First-principles data

At the r²SCAN level, Gd2Zn2SbAsO2 (space group #99) shows an asymptotic Curie temperature of -28 K.
According to HSE06, interstitial H in α-quartz GeO2 (space group P3121) (remark: the host may rearrange around H_i(-1); shallow levels aren't counted) has a q_min (most negative stable charge) of -1 e.
At the r²SCAN level, Mn9Co7 (space group Pm-3m) shows a V/N of 11.8 Å^3/atom.
At the r²SCAN level, TaNb (space group #129) shows an incompressibility of 190 GPa.
At the r2SCAN+rVV10 level, Bi4GeTe6S (space group #164) shows a hull distance of 18 meV atom⁻¹, an atomization energy per atom of 2.95 eV atom⁻¹, a density of 7.33 g/cc and a spin-orbit-corrected formation energy per atom of -0.185 eV atom⁻¹.
According to r²SCAN, Cu4InGe (space group #216) has a 4s-projected electron count per Ge site in the occupied bands of 1.7, a centre of gravity of the occupied Ge 4s states with respect to the Fermi energy of -7.75 eV, a 4p-projected electron count per Ge site in the occupied bands of 2.9 and a centre of gravity of the occupied Ge 4p states with respect to the Fermi energy of -3.94 eV.
According to r²SCAN, HgTiO3 (mercury titanate) (space group #167) has a formation energy of -2.08 eV atom⁻¹.
According to r2SCAN+rVV10, KCd2SbBr8 (space group #10) has a 5p-projected electron count per Sb site in the occupied bands of 2.1, a 4p-projected electron count per Br site in the occupied bands of 5.5 and a DOS-weighted average of E − E_VBM over occupied Br 4p states of -1.73 eV.
At the r2SCAN+rVV10 level, C18H12N2O4Zn (space group P-1) shows an exfoliation energy per unit area of 13.5 meV/Å², an energy cost per atom of exfoliating a layer of 21 meV atom⁻¹, an IE (monolayer) of 5.76 eV and an electron affinity E_EA of the free-standing monolayer of 3.17 eV.
According to r2SCAN+rVV10, sulphotsumoite (Bi3Te2S) has an average phonon frequency ⟨ω⟩ of 95 1/cm, a Debye temperature θ_D from the average phonon frequency of 182 K, a largest phonon DOS gap of 0 1/cm, a zero-point vibrational energy of 17.6 meV atom⁻¹ and a gravimetric heat capacity at constant volume (298 K) of 0.160 J/g·K.
At the r²SCAN level, HfRhGe (space group P-62m) shows a C11 of 297 GPa, a C12 of 126 GPa, a C13 of 153 GPa, a C33 of 272 GPa and a C44 of 92.7 GPa.
At the r2SCAN+rVV10 with HSE06 band edges level, a P-3m1 Nd2O2Se(01-11)/Fd-3m Si(100) junction, lattice match 4 (remark: 4f levels left out) shows a VBM of Nd2O2Se relative to Si of -1.51 eV and a CBM of Nd2O2Se relative to Si of 0.356 eV.
At the PBEsol level, RuPd8 (space group #139) shows a V/N of 14.5 Å^3/atom.
At the r2SCAN+rVV10 level, amorphous silicon calcium oxynitride (Si0.66Ca0.34O1.492N0.112) (remark: a learned potential made the glass; this method failed its lab check; its conductivities tend to be low) shows a vibrational thermal conductivity at 600 K in the Allen–Feldman model of 0.974 W/m-K.
According to r²SCAN, Ba3Ni2P4 (space group #12) has a PDOS(E_F) of barium 5d orbitals per eV per atom of Ba of 0.23, a PDOS(E_F) of nickel 3d orbitals per eV per atom of Ni of 0.60 and a PDOS(E_F) of phosphorus 3p orbitals per eV per atom of P of 0.39.
At the r²SCAN level, Ca2Ir2ZnAl (space group #72) shows a lightness in the CIE L*a*b* color space of 81, a CIELAB a* of 2, a CIELAB yellow-blue coordinate b* of 3 and a CIELAB chroma C* of 4.
At the r2SCAN+U+rVV10 level, CsIn2CrCl6 (space group #31) shows an average QTAIM charge of Cs of 0.86 e, an average QTAIM charge of In of 0.78 e, an average QTAIM charge of Cr of 1.66 e and an average QTAIM charge of Cl of -0.68 e.
In the lab, TmPO4 (I41/amd) shows a Young's modulus of 162 GPa (polycrystal, 98% dense) and a Poisson's ratio of 0.303 (polycrystal, 98% dense). According to PBE+D3, TmPO4 (thulium phosphate) (space group #141) has an isotropic modulus of rigidity of 70.6 GPa, a polycrystalline elastic modulus E of 184 GPa, an isotropic Poisson's ratio of 0.301, a C11 of 290 GPa, a C12 of 31.2 GPa and a C13 of 101 GPa.
At the r²SCAN level, V2Ni5Rh2 (space group #2) shows an electronic density of states at the Fermi level N(E_F) of 0.92 per eV per atom.
At the r2SCAN+rVV10 and r2SCAN level, La3NTe3 (space group #12) shows a Fröhlich coupling constant α for electrons of 1.57, a stabilisation energy of the electron polaron of 37 meV, an electron-polaron mass m_pol of 0.75 m_e, a hole Fröhlich coupling constant of 1.93, a hole-polaron binding energy E_b of 47 meV and a polaron-renormalized hole effective mass of 1.2 m_e.
According to r2SCAN+U, Mn4OF6 (space group P42/nmc) has a max. atomic moment of 4.18 μ_B, a saturation magnetization of 0.00 T and an energy of the lowest non-ferromagnetic order relative to the ferromagnetic state of -25 meV per magnetic atom.
At the HSE06 level, ZrHf2NbN4 (space group P4/mmm) shows a theoretical bandgap of 0.00 eV.
At the r²SCAN level, Y2ZnTiO6 (space group #146) (temp. 300 K) shows a lattice thermal conductivity κ_L in the a direction of 5.3 W/m-K, a lattice contribution to the b-axis thermal conductivity of 5.3 W/m-K and a c-axis phonon thermal conductivity k_ph of 4.6 W/m-K.
At the r²SCAN level, LaAuSO2 (space group #4) (biaxial ε_∥ = -2.4%, (001) plane) shows a theoretical bandgap of 1.36 eV.